Compound & Symmetry & System & experimental value & Functional & Remark & Result \\
\hline
tetragonal BiLa2Pt2 & P4/mbm & - & - & r2SCAN+rVV10 & - & spectral position of the reflectivity minimum 560 nm; reflectivity at the dip 45 % \\
HgReF6 & P-1 & - & - & r2SCAN+rVV10 & - & volume 15.3 Å³ per atom \\
Ba2Cd2In & Immm & - & - & HSE06 hybrid DFT & - & average DOS within approximately ±0.2 eV of the Fermi level 0.647 states/eV per atom \\
cubic CaCs2F6Na & Fm-3m & - & - & r2SCAN meta-GGA & - & calculated band gap 0.00 eV \\
orthorhombic Ba4CdZn & Cmmm & - & - & r2SCAN meta-GGA & - & average DOS within approximately ±0.2 eV of the Fermi level 1.028 states/eV per atom \\
tetragonal NiPd4Ti5 & P4/mmm & - & - & r2SCAN meta-GGA & - & incompressibility 162 GPa \\
tetragonal KOS2V2 & P4/mmm & biaxial ε∥ = +1.6%, (001) plane & - & HSE03 & - & largest local spin magnetic moment μ_spin 1.795 μB \\
6H-SiC(000-1)–ScGa3 interface & - & - & - & r2SCAN meta-GGA & - & areal energy density of the interface 1.38 J/m^2 \\
rhombohedral S2Sn & R-3m & hole carriers & - & r2SCAN+SOC & - & thermopower S with 1e+18 carriers/cm³ at 600 K 776 μV K⁻¹; thermopower S with 1e+19 carriers/cm³ at 600 K 577 μV K⁻¹; thermopower S with 1e+20 carriers/cm³ at 600 K 380 μV K⁻¹; thermopower S with 1e+21 carriers/cm³ at 600 K 188 μV K⁻¹ \\
monoclinic Au2La4PtRh & P2/m & - & - & r2SCAN meta-GGA & - & worst-axis ρ0λ 23.0 ×10⁻¹⁶ Ω m² \\
cubic CSc3Si & Pm-3m & - & - & MS-B86bl & - & volume 17.7 Å³ per atom \\
tetragonal B2Fe2Y & I4/mmm & - & - & r2SCAN meta-GGA & - & bare plasma frequency ωpl 3.43 eV; rms band velocity at the Fermi level 4.07 ×10⁵ m/s; resistivity–mean free path product (ρλ) 20.4 ×10⁻¹⁶ Ω m²; lowest Drude plasma frequency 3.30 eV; largest principal value of ωp 3.67 eV; ρλ along the most favorable axis 19.5 ×10⁻¹⁶ Ω m² \\
triclinic AuBr6I2Tl & P-1 & - & - & r2SCAN+rVV10 & - & hull distance 46 meV/atom; cohesive energy Ec 2.07 eV/atom; crystal density 5.31 g/cm^3; energy of formation including the spin-orbit interaction -0.256 eV/atom \\
rhombohedral N3PTh3 & R-3 & - & - & r2SCAN meta-GGA & - & volume 21.2 Å³ per atom \\
RuAl(110)/HfO2(100) (polar orthorhombic hafnia structure) interface & - & - & - & r2SCAN+rVV10 with HSE06 band edges & - & ΦBn 2.14 eV \\
TlHg2InBr4 & P1 & - & - & r2SCAN+rVV10 & - & calculated smallest direct gap including spin–orbit coupling (SOC) 1.97 eV \\
tetragonal CdSe4SnTl2 & I-42m & - & band gap 1.39 eV (optical) & HSE06, corrected for spin-orbit coupling & - & calculated smallest direct band-gap energy Eg,dir 1.07 eV \\
orthorhombic B4Mo2Nb & Immm & - & - & r2SCAN meta-GGA & - & abs(CQ) for Mo 1.84 MHz; position of the highest-frequency peak in the molybdenum NQR spectrum 0.552 MHz \\
orthorhombic Co6TaTi5 & Immm & - & - & r2SCAN+SOC & - & spin contribution to the magnetization 0.45 T \\
rhombohedral Cu2O24P6TeTi3 & R3 & - & - & r2SCAN meta-GGA & - & Te 5s orbital occupancy per atom 1.7; barycentre of the filled part of the Te 5s band referenced to the valence band edge Ev -9.88 eV; Te 5p orbital occupancy per atom 1.6; barycentre of the filled part of the Te 5p band referenced to the valence band edge Ev -8.70 eV; O 2p orbital occupancy per atom 5.0; barycentre of the filled part of the O 2p band referenced to the valence band edge Ev -5.48 eV \\
monoclinic Cl10H30Ir2N10Pt & C2/m & - & - & r2SCAN+rVV10 & - & average Pt Bader charge 1.07 e; average Ir Bader charge 1.22 e; average N Bader charge -1.10 e; average H Bader charge 0.43 e; average Cl Bader charge -0.55 e \\
tetragonal FeGeTi & I4/mmm & - & - & r2SCAN meta-GGA & - & Js 0.68 T; degree of spin polarisation at the Fermi energy 11 % \\
SrIn2S4 & Fddd & Sr on In's site, site 32h at 0.09 0 0.95 & - & HSE06 hybrid DFT & further charges may be stable & (3+/2+) thermodynamic transition level above the valence band edge 0.38 eV; (3+/2+) thermodynamic transition level below the conduction band edge 2.83 eV; (2+/1+) thermodynamic transition level above the valence band edge 0.53 eV; (2+/1+) thermodynamic transition level below the conduction band edge 2.69 eV; (1+/1−) thermodynamic transition level above the valence band edge 0.89 eV; (1+/1−) thermodynamic transition level below the conduction band edge 2.33 eV \\
chalcopyrite As2GeZn & I-42d & O incorporated on the As sublattice, growth conditions most conducive to defect formation & - & r2SCAN with HSE06 band edges & - & defect formation energy at mid-gap 1.82 eV \\